Crystal & Space group & Case & Theory & Remark & Result & expt. \\
\hline
Pb$_2$STe & Pmc2$_1$, no. 26 & substitutional In on the Pb site (6-fold site), sublattice concentration 1/16 & MS0 & doubtful: it includes the strain energy of another functional's geometry & energy of substitution 0.40 eV & - \\
Be$_3$ZnMg$_2$As$_3$H$_3$ & R3, no. 146 & - & SOGGA & - & V/N 12.5 Å³ per atom & - \\
Sn$_{13}$Fe$_2$(100) surface & P$\bar{1}$, no. 2 & d$_{slab}$ = 13.6 Å & r²SCAN & - & work function φ 4.28 eV & - \\
C$_{13}$H$_{16}$FN$_5$O$_2$S$_2$ & P$\bar{1}$, no. 2 & - & r2SCAN+rVV10 & - & formation energy per atom -0.16 eV/atom & - \\
Sn2Se3S & P-1 & - & HSE06+SOC & - & intrinsic σ/τ along the most conductive axis at 600 K 0.00052 ×10¹⁸ per Ω m s; intrinsic σ/τ along the most conductive axis at 900 K 0.032 ×10¹⁸ per Ω m s; undoped electrical conductivity over relaxation time along the second principal axis at 600 K 0.00047 ×10¹⁸ per Ω m s; undoped electrical conductivity over relaxation time along the second principal axis at 900 K 0.029 ×10¹⁸ per Ω m s; undoped σ/τ along the least conducting axis at 600 K 0.00031 ×10¹⁸ per Ω m s; undoped σ/τ along the least conducting axis at 900 K 0.019 ×10¹⁸ per Ω m s & - \\
Sn$_7$Pt$_2$Ba$_3$ & Cmmm, no. 65 & - & r²SCAN & - & ħω_p 3.69 eV; rms band velocity at the Fermi level 5.22 ×10⁵ m/s; interconnect figure of merit ρλ 20.2 ×10⁻¹⁶ Ω m²; minimum plasma frequency 2.60 eV; maximum plasma frequency 4.17 eV; product of bulk resistivity and mean free path (ρ$_{0λ}$) along the optimal axis 16.2 ×10⁻¹⁶ Ω m² & - \\
yttrium orthotantalate (YTaO$_4$) & P2$_1$/c, no. 14 & electrons & HSE06+SOC & - & thermoelectric power (TEP) at room temperature with doping of 1e+18 per cubic centimetre -684 uV/K; thermoelectric power (TEP) at room temperature with doping of 1e+19 per cubic centimetre -486 uV/K; thermoelectric power (TEP) at room temperature with doping of 1e+20 per cubic centimetre -291 uV/K; thermoelectric power (TEP) at room temperature with doping of 1e+21 per cubic centimetre -113 uV/K & - \\
Ni$_4$YAs$_2$ & R$\bar{3}$m, no. 166 & - & r²SCAN & - & ε″ (interband, 3 eV) 10; ε″ (interband, 5 eV) 8.9 & - \\
Sr2CoScAsO3 & P4/nmm & - & HSE06 & - & calculated band gap in one spin channel 1.11 eV & - \\
GaIn$_2$Rh$_2$ & Immm, no. 71 & - & r²SCAN & - & color coordinate L* 73; CIELAB a* 5; CIELAB yellow-blue coordinate b* 9; CIELAB chroma 10 & - \\
Gd$_2$CuS$_2$O$_{14}$Te$_2$ & P$\bar{1}$, no. 2 & - & r2SCAN+U & - & V/N 13.6 Å³ per atom & volume 13.49 Å³/atom (100 K, diffraction) \\
HfZrO4 & Pc & Cr migration by the interstitial mechanism, ordered ferroelectric, charge 0, unpaired electrons: 2 & HSE06 & If the spin changes on the way, to 4 unpaired electrons, the barrier in r2SCAN could be as low as 1.94 eV; If the spin changes on the way, to 4 unpaired electrons, the barrier in HSE06 could be as low as 1.79 eV & migration barrier along [1 0 0] 2.25 eV & - \\
SnZnCu$_2$Se$_2$S$_2$ & Fmm2, no. 42 & electrons & r2SCAN+SOC & The undoped crystal's own electrons and holes change the coefficient by 10 μV/K or more up to 10¹⁹ per cm³ at 600 K and up to 10¹⁹ at 900 K, and the second set's often at heavier doping and lower temperature too. Those values hang on the gap, and on giving electrons and holes the same relaxation time. r2SCAN usually makes a gap too narrow. HSE06 gives these bands a gap of 0.82 eV & thermoelectric power (TEP) at 900 K with doping of 1e+18 per cubic centimetre -80 uV/K; thermoelectric power (TEP) at 900 K with doping of 1e+19 per cubic centimetre -122 uV/K; thermoelectric power (TEP) at 900 K with doping of 1e+20 per cubic centimetre -150 uV/K & - \\
rock-salt lead monoselenide & - & substitutional N on the Se site, optimal growth conditions for forming the defect & r2SCAN+rVV10 with HSE06 band edges & - & defect formation energy ΔH$_D$,q (q = 0, E$_F$ = E$_V$) 3.18 eV; defect formation energy ΔH$_D$,q (q = -1, E$_F$ = E$_V$) 3.19 eV & - \\
Al$_2$In$_3$F$_9$ & R$\bar{3}$c, no. 167 & - & r²SCAN & - & In 5s orbital occupancy per atom 1.8; indium 5s band centre (filled states only, valence band top at zero) -0.96 eV; In 5p orbital occupancy per atom 0.4; indium 5p band centre (filled states only, valence band top at zero) -3.70 eV; Al 3p orbital occupancy per atom 0.5; aluminum 3p band centre (filled states only, valence band top at zero) -5.33 eV & - \\
Ca3Mn2O7 & Cmc21 & - & r2SCAN+U and PBEsol+U & - & frequency of the most intense IR-active phonon 559 1/cm; band strength A of the most intense IR absorption 1945 km/mol; total integrated IR intensity 17500 km/mol; frequency of the highest polar LO mode 782 1/cm & - \\
β-dizirconium oxide phosphate & - & holes & r2SCAN+SOC & - & thermoelectric power (TEP) at room temperature with doping of 1e+18 per cubic centimetre 700 uV/K; thermoelectric power (TEP) at room temperature with doping of 1e+19 per cubic centimetre 502 uV/K; thermoelectric power (TEP) at room temperature with doping of 1e+20 per cubic centimetre 306 uV/K; thermoelectric power (TEP) at room temperature with doping of 1e+21 per cubic centimetre 131 uV/K & - \\
Mg$_3$Yb$_4$H$_{14}$ & P$\bar{6}$2m, no. 189 & - & r2SCAN shifted to the HSE06 gap & - & RI (long-wavelength limit) 2.41; optical dielectric constant 5.81; RI at 589 nm 2.89; Δn(λ → ∞) 0.011; optical anisotropy Δn (589 nm) 0.041; direct-transition absorption onset at α = 1 × 10⁴ cm⁻¹ 2.39 eV & - \\
AlGeO$_3$(10$\bar{1}$0) surface & P$\bar{3}$1m, no. 162 & d$_{slab}$ = 8.4 Å & MS-PBEl & - & surface ionisation energy 6.62 eV & - \\
IrNbSi & Pnma, no. 62 & - & HSE06 & - & calculated energy band gap 0.00 eV & - \\
barium metagermanate (BaGeO$_3$) & C2/c, no. 15 & - & r²SCAN & - & bulk elastic modulus 73 GPa & - \\
CaCo2CP & Cmcm & - & r²SCAN & - & unscreened Drude ħω_p 3.55 eV; minimum Drude plasma frequency over polarization directions 2.82 eV; lowest plasmon energy 7.79 eV; solar-weighted absorptance of an optically thick sample 49 %; daylight transmission at 10 nm thickness 23 %; spectral width of the indefinite-permittivity range 0.00 eV & - \\
CrAc$_2$CeO$_6$ & Fm$\bar{3}$m, no. 225 & - & r2SCAN+U & - & Ce 5d orbital occupancy per atom 1.3; E$_F$-referenced center of mass of the occupied Ce 5d partial DOS -6.27 eV; Cr 3d orbital occupancy per atom 4.1; E$_F$-referenced center of mass of the occupied Cr 3d partial DOS -4.32 eV & - \\
Cr$_2$V$_2$C$_3$ & C2/m, no. 12 & - & r²SCAN & - & V RMS displacement per axis at 0 K 0.036 Å; Cr RMS displacement per axis at 0 K 0.038 Å; C RMS displacement per axis at 0 K 0.050 Å & - \\